Within r2SCAN, shandite-type Ni3Pb2Se2 is found to have a density of 9.39 g/cm3, an energy relative to the most stable decomposition products of 115 meV per atom, an atomization energy per atom of 3.79 eV/atom and a DOS at the Fermi level of 0.49 per eV per atom.

Bi2In2Te2Se3 (R-3m) was studied in HSE06 with spin-orbit coupling, where its E_g (HSE06+SOC) equals 0.21 eV, its E_inv (HSE06, negative for inverted bands) equals -0.40 eV and its topologically nontrivial band gap calculated with HSE06 equals 0.21 eV.

La2MgGe2 (P4/mbm) was studied in r2SCAN, where its density equals 5.68 g/cm3, its atomization energy per atom equals 4.32 eV/atom and its DOS at the Fermi level equals 0.34 per eV per atom.

Within r²SCAN+rVV10, SbAsP2 (Cm) is found to have a net magnetic moment μ of 0.0 μB/atom.

Within r2SCAN, Yb2Th3 (P-3m1) is found to have an average volume per atom of 33 Å3/atom.

Within PBE, ordered Sn0.5Ge0.5 (P-3m1) is found to have a density of electronic states g(E) within roughly 0.2 eV on either side of the Fermi level of 0.236 states/eV per atom and an average band velocity magnitude at E_F of 4.045 10⁵ m/s.

Within G0W0 with the Bethe-Salpeter equation (from r²SCAN), NaGeCl3 (R-3) is found to have a calculated optical gap E_opt from G_0W_0 plus the Bethe-Salpeter equation of 5.21 eV, a lowest G₀W₀-BSE excitation energy at Q = 0 of 5.21 eV and a calculated E_b of the optical-gap exciton of 0.78 eV.

Within PBE0, B2AlP2Sb (P3m1) is found to have a calculated bandgap energy of 1.7 eV.

Within r2SCAN, spinel ZnSc2S4 is found to have a calculated minimum direct energy gap of 0.93 eV. As measured, ZnSc2S4 (Fd-3m) has a band gap of 2.07 eV (powder, diffuse reflectance).

Within PBE, ordered ReS1.5Se0.5 (P3m1) is found to have a calculated bandgap energy of 0.0 eV.

Within r²SCAN+rVV10, Li2CuAl (F-43m) is found to have a formation energy of -0.2 eV/atom.

Within r2SCAN, tin disulfide (I41/amd) is found to have an optical permittivity ε_opt of 8.35. In the lab, SnS2 (P-3m1) shows an electronic permittivity of 5.7 (along c, infrared reflectivity).

tin(II) bromide (Pnma) was studied in r²SCAN+rVV10, where its highest Γ-point phonon frequency without LO–TO splitting equals 181 cm^-1, its wavenumber of the most intense Raman band equals 146 cm^-1, its Raman scattering efficiency of the strongest peak above 50 cm⁻¹ equals 1761.8 10⁻⁹ per cm and steradian, its total Raman dS/dΩ (non-LO modes with ω > 50 cm⁻¹) equals 4567.2 10⁻⁹ per cm and steradian and its integrated intensity of the strongest Raman peak relative to the total above 50 cm⁻¹ (LO modes excluded) equals 39 %.

tetragonal rutile tin dioxide was studied in PBE+D3, where its calculated minimum vertical band gap equals 0.786 eV. In the lab, it shows a band gap of 3.6 eV (rutile, direct, low temperature).

Substitutional Al on the Pb site in A15 Nb3Pb (Pm-3n) (sublattice concentration 1/8) was studied in MACE-MPA-0 (machine-learned potential), where its energy of substitution equals -1.3 eV.

LiAg3Cl4 (Pm-3m) was studied in PBE, where its reciprocal of the direction-averaged inverse hole effective mass equals 0.794 m_0 and its ΔH_mix relative to AgCl (Fm-3m) and LiCl (Fm-3m) equals 19.85 meV per atom.

Within r2SCAN, Ti8Sb (P63/mmc) is found to have a density of 5.24 g/cm3, an energy relative to the most stable decomposition products of 84 meV per atom, an atomization energy per atom of 4.56 eV/atom and a DOS at the Fermi level of 0.70 per eV per atom.

PbHg2SeS2 (R3m) was studied in HSE06+D3, where its formation energy equals -0.3 eV/atom.

Within PET-OMat-S (machine-learned potential), CaZn2P2 (P-3m1) is found to have an average lattice thermal conductivity at room temperature of 4.945 W/(m K), a κ_L perpendicular to c at room temperature of 5.366 W/(m K), a lattice contribution to the c-axis thermal conductivity at room temperature of 4.103 W/(m K) and a κ_l,avg (300 K, no isotope scattering) of 5.082 W/(m K). In the lab, it shows a thermal conductivity of 3.3 W/(m K) (295 K, experimental lattice thermal conductivity).

Na3LiWO5 (P-1) was studied in r²SCAN, of the electrons alone, at long wavelengths, where its refractive index equals 1.791 and its optical birefringence equals 0.085.

In2NP (R3m) was studied in r2SCAN, where its average volume per atom equals 20 Å3/atom.

Within HSE06, vacancy-ordered double perovskite cesium hexachlorogermanate is found to have a calculated minimum direct energy gap of 3.74 eV, a density of 3.17 g/cm3 and an energy relative to the most stable decomposition products of -17 meV per atom. As measured, it has a density of 3.45 g/cm³ ((NH4)2PtCl6 type, single crystal).

Within r2SCAN, ordered Ba0.5Sr0.5 (P4/mmm) is found to have a density of 3.014 g/cm3, an average nearest-neighbor distance of 4.434 Å, an average distance from Sr to its 12 nearest neighbors of 4.442 Å and an average distance from Ba to its 12 nearest neighbors of 4.442 Å.

zinc blende beryllium telluride was studied in PBEsol (remark: without LO-TO splitting), where its top zone-centre optical mode equals 472 cm^-1. In experiments on BeTe (F-43m), the highest zone-centre phonon is 461 cm⁻¹ (film, Raman scattering).